{"formula": "Ti₅Hf", "sg": "No. 38", "case": "cell parameters taken from Ti₅Ta", "xc": "MS-PBEl", "DOS near E_F (about ±0.2 eV) [states/eV per atom]": 1.024}
{"formula": "Sr₄HfO₆", "sg": "No. 167", "case": "Cᵢ center", "xc": "r2SCAN, against HSE06's band edges", "donor depth below E_c [eV]": 2.34, "E_A − E_V [eV]": 3.79, "deepest defect transition level, from the nearer of the VBM and CBM [eV]": 2.34}
{"formula": "Ag₅BiSe₄", "sg": "No. 71", "xc": "r2SCAN+SOC", "remark": "The undoped crystal's own electrons and holes change the coefficient by 10 μV/K or more up to 10¹⁹ per cm³ at 300 K, up to 10²⁰ at 600 K and up to 10²⁰ at 900 K, and the second set's often at heavier doping and lower temperature too. Those values, of which some even have their sign reversed, hang on the gap, and on giving electrons and holes the same relaxation time. r2SCAN usually makes a gap too narrow. HSE06 gives these bands a gap of 0.43 eV", "σ_a/τ (undoped, 300 K) [×10¹⁸ per Ω m s]": 2.1, "σ_a/τ (undoped, 600 K) [×10¹⁸ per Ω m s]": 10, "σ_a/τ (undoped, 900 K) [×10¹⁸ per Ω m s]": 21, "undoped electrical conductivity over relaxation time along the b axis at room temperature [×10¹⁸ per Ω m s]": 0.77, "undoped electrical conductivity over relaxation time along the b axis at 600 K [×10¹⁸ per Ω m s]": 4.2, "undoped electrical conductivity over relaxation time along the b axis at 900 K [×10¹⁸ per Ω m s]": 9.8}
{"formula": "La₃Nb₈O₂₄", "sg": "No. 12", "xc": "DFT-r2SCAN", "Fermi-level DOS projected onto La 5d orbitals (per eV per La atom)": 0.012, "Fermi-level DOS projected onto La 4f orbitals (per eV per La atom)": 0.014, "Fermi-level DOS projected onto Nb 4d orbitals (per eV per Nb atom)": 0.30, "Fermi-level DOS projected onto O 2p orbitals (per eV per O atom)": 0.011}
{"formula": "C₁₂H₁₇NO₃", "sg": "No. 2", "xc": "r2SCAN+rVV10 shifted to the HSE06 gap", "long-wavelength refractive index": 1.62, "electronic part of the relative permittivity (ε_el)": 2.64, "589 nm refractive index": 1.64, "optical anisotropy Δn in the long-wavelength limit": 0.110, "birefringence Δn at 589 nm": 0.117, "constringence": 65}
{"formula": "GaAlO3", "sg": "R32", "case": "Mg on Ga's site, in the growth that favours it most", "xc": "r2SCAN with HSE06 band edges", "remark": "further charges may be stable", "energy of formation for net charge +1 with the electron chemical potential at the VBM [eV]": 2.08, "energy of formation for net charge 0 with the electron chemical potential at the VBM [eV]": 1.93, "energy of formation for net charge -1 with the electron chemical potential at the VBM [eV]": 3.25}
{"formula": "CaRuO₄", "sg": "No. 2", "xc": "DFT-r2SCAN", "vibrational free energy F_vib at T = 50 K [meV/atom]": 66, "vibrational free energy F_vib at T = 100 K [meV/atom]": 65, "vibrational free energy F_vib at T = 200 K [meV/atom]": 55, "vibrational free energy F_vib at T = 298 K [meV/atom]": 37, "vibrational free energy F_vib at T = 600 K [meV/atom]": -53, "vibrational free energy F_vib at T = 1000 K [meV/atom]": -227}
{"formula": "Sc₃S₄", "sg": "No. 12", "xc": "DFT-r2SCAN", "TCR at room temperature [% per K]": 0.39, "77 K resistivity [μΩ-cm]": 3.3, "resistivity of a 8 nm nanowire along the most favorable of the three axes at room temperature [μΩ-cm]": 47, "current-weighted MFP at room temperature [nm]": 8.2, "Drude lifetime τ_D at room temperature [fs]": 14, "κ_e (Wiedemann–Franz, 300 K) [W m⁻¹ K⁻¹]": 22}
{"formula": "C₂₄H₂₀BRb", "sg": "No. 121", "xc": "r2SCAN+rVV10 and r2SCAN", "wavenumber ν̃ of the most intense IR line [cm-1]": 758, "highest infrared intensity among the vibrational modes [km/mol]": 290, "total infrared intensity [km/mol]": 1821, "highest polar LO phonon frequency [cm-1]": 3168}
{"formula": "NbNi₄As₂", "sg": "No. 136", "xc": "DFT-r2SCAN", "closest Ni–As contact distance [Å]": 2.29, "closest Nb–As contact distance [Å]": 2.78}
{"formula": "Co₃Al₂Si₃O₁₂ garnet", "xc": "r2SCAN+D4", "bulk modulus B [GPa]": 192}
{"formula": "β-WB", "sg": "Cmcm", "case": "(010) surface", "xc": "DFT-r2SCAN", "electron work function [eV]": 4.56}
{"formula": "ZnSiAs₂ (110) [I4̄2d]/ZnGeAs₂ (110) [I4̄2d] junction", "xc": "r2SCAN+rVV10", "remark": "not checked against measurements", "barrier height for holes going from ZnSiAs₂ to ZnGeAs₂ [eV]": -0.23, "barrier height for electrons going from ZnGeAs₂ to ZnSiAs₂ [eV]": 0.50}
{"formula": "Au₃Sb₂", "sg": "No. 15", "xc": "DFT-r2SCAN", "Im ε_inter at ħω = 0.5 eV": 62, "Im ε_inter at ħω = 0.75 eV": 59, "Im ε_inter at ħω = 1 eV": 43, "Im ε_inter at ħω = 1.25 eV": 34, "Im ε_inter at ħω = 1.5 eV": 27, "Im ε_inter at ħω = 2 eV": 18}
{"formula": "Cu₄VO₄", "sg": "No. 119", "xc": "r2SCAN+U", "largest atomic magnetic moment [Bohr magnetons]": 0.79, "volume magnetization μ_0M [T]": 0.00, "lowest energy among non-FM spin configurations, referenced to FM [meV per magnetic atom]": -6}
{"formula": "BaAl₄O₇", "sg": "No. 62", "case": "Si_Al center, crystallographic site 8d, x/a = 0.09, y/b = 0.63, z/c = 0.29", "xc": "r2SCAN with HSE06 band edges", "remark": "further charges may be stable", "(+1/−1) CTL above the VBM [eV]": 5.94, "(+1/−1) CTL below the CBM [eV]": 0.09}
{"formula": "ZrMoO₅", "sg": "No. 15", "xc": "DFT-r2SCAN", "m*_h,∥c [m_0]": 0.23}
{"formula": "Ge₂SiAs₃", "sg": "No. 12", "case": "V_As center, Wyckoff 4i, at 0.34 0 0.95 in direct coordinates", "xc": "r2SCAN+rVV10 with HSE06 band edges", "0–0 transition energy for electron capture starting from charge state 0 [eV]": 0.74, "lattice relaxation energy for electron capture by the 0 charge state [eV]": 0.23, "average phonon energy for electron capture in charge state 0 [meV]": 21, "S (Huang–Rhys, lower bound) for e⁻ capture at q = 0": 11.1, "classical barrier for electron capture by multiphonon emission at a center of charge 0 [eV]": 0.27, "luminescence band maximum for radiative capture of an electron by the defect with charge 0 [eV]": 0.51}
{"formula": "RhTe₆I₃", "sg": "No. 167", "case": "Hᵢ center", "xc": "DD-RSH-CAM", "remark": "further charges may be stable", "(+1/−1) CTL above the VBM [eV]": 1.09, "(+1/−1) CTL below the CBM [eV]": 0.37}
{"formula": "NiTc₂O₈", "sg": "No. 164", "xc": "DFT-HSE06", "largest sphere-integrated Ni moment magnitude [Bohr magnetons]": 1.72}
{"formula": "BaSiO₃", "sg": "No. 15", "xc": "DFT-r2SCAN", "static dielectric constant κ": 7.7, "measured": "BaSiO3 (P212121): static permittivity 11.1 (polycrystal, 92.4% dense, Hakki-Coleman resonator)"}
{"formula": "KNa2GaI4", "sg": "P2/m", "xc": "r2SCAN+rVV10", "absolute value of eQV_zz/h at the gallium nucleus [MHz]": 1.25, "highest-frequency Ga NQR line [MHz]": 0.654}
{"formula": "SrMg₆In₄", "sg": "No. 187", "xc": "DFT-r2SCAN", "color coordinate L*": 87, "a* coordinate in CIELAB color space": 1, "b*": -4, "CIE 1976 a,b chroma": 4}
{"formula": "BaMg₂Bi₂", "sg": "No. 164", "case": "Hᵢ center, growth conditions giving the lowest defect formation energy", "xc": "r2SCAN+rVV10 with HSE06 band edges", "energy of formation for net charge +1 with the electron chemical potential at the VBM [eV]": 1.35, "energy of formation for net charge -1 with the electron chemical potential at the VBM [eV]": 1.69}